- Bi2Hg3S2Cl8 in C2/m: r²SCAN+rVV10 volume 26 Å³/atom; vs experiment: volume = 26.40 Å³/atom (293 K, diffraction)
- RbRuOsO6 in Imma: r²SCAN volume 14 Å³/atom
- MgLu2HfO6 in R3: r²SCAN volume 12 Å³/atom
- Y2Pt2Te5 in P-1: r²SCAN+rVV10 volume 30 Å³/atom
- CsBr3 in R-3m: MACE-MPA-0 (machine-learned potential) volume 60 Å³/atom
- PdAl2 in Fm-3m: optB88-vdW volume 18 Å³/atom
- Nb2Co4Zn3 in C2/m: r²SCAN volume 13 Å³/atom
- MnCo2Ir in P4/nmm: r²SCAN volume 12 Å³/atom